413 MAX phase AlTi4N3 by GGA-PBEsol → atomic volume 11.1 Å³/atom [observed: volume 11.33 Å³/atom (diffraction)]
AgSb (space group C2/m) by r²SCAN → atomic volume 24.4 Å³/atom
Sc8CTe3S3 (space group R-3m) by r²SCAN → atomic volume 21.8 Å³/atom
Ag2HgSnS2Se2 (space group Fmm2) by r2SCAN+D3(BJ) → atomic volume 25.9 Å³/atom